Calculated properties

| crystal | symmetry | case | experiment | method | volume [Å³/atom] |
|---|---|---|---|---|---|
| tetragonal TbRu₂Ge₂ | #139 | - | volume 17.55 Å³/atom (diffraction) | PBE | 18.0 |
| monoclinic LaBiNb₂O₈ | #5 | - | - | r2SCAN+rVV10 | 13.4 |
| hcp lanthanum metal | - | at 8 GPa | La (Fm-3m) at ambient pressure: volume 37.30 Å³/atom (diffraction) | r²SCAN | 29.1 |
| BSb | F-43m | - | - | PET-OMAD-S (machine-learned potential) | 17.8 |
| orthorhombic AgHg₂Te₂I | #44 | - | - | HSE06+D3 | 33.6 |
| WTe2 | P63mc | - | - | r2SCAN+D4 | 27.3 |
| AlSb | F-43m | at 4 GPa | AlSb (F-43m) at ambient pressure: volume 28.86 Å³/atom (diffraction) | PET-OMat-S+D3(BJ) (machine-learned potential) | 27.3 |
| cubic perovskite CsCaF3 | Pm-3m | at 6 GPa | - | WC | 16.6 |
| rhombohedral La₂CdGeO₆ | #148 | - | - | r²SCAN | 13.0 |
| triclinic vanadium trioxide | #2 | - | V2O3 (R-3c): volume 9.91 Å³/atom (diffraction) | r2SCAN+U | 14.0 |
| tetragonal CsIr₂PS | #107 | - | - | PBE | 22.5 |
| hexagonal WCo | #187 | - | - | PBE | 13.5 |